DFT results

1. NbOI2 (space group No. 12), at the lattice parameters of NbOBr2: DD-r²SCANH calculated VBM–CBM gap 1.47 eV; vs experiment: NbOI2 (C2): optical gap = 1.74 eV (nanostructure, 100 nm, optical absorption)
2. TaVB4 (space group No. 191), 1/1 SL: HSE06 calculated VBM–CBM gap 0.00 eV
3. NaLiClBr (space group No. 25): HSE06 calculated VBM–CBM gap 5.55 eV
4. Co6ZnGaPb4 (space group No. 191): HSE12s (remark: doubtful: the cell isn't fully relaxed) calculated VBM–CBM gap 0.00 eV
5. NaLiBe2Sb2 (space group P-3m1), +3.6% uniaxial strain along [11-20], other dimensions held: GW (G0W0 from HSE06) calculated VBM–CBM gap 1.40 eV
6. Li3PdSc3O8 (space group No. 166): HSE06 calculated VBM–CBM gap 3.50 eV
7. Mg (space group No. 139): r²SCAN calculated VBM–CBM gap 0.00 eV; vs experiment: Mg (phase not stated): band gap = 0 eV (a metal, no gap)
8. YAgOSe (space group No. 166): evGW0@r²SCAN calculated VBM–CBM gap 1.67 eV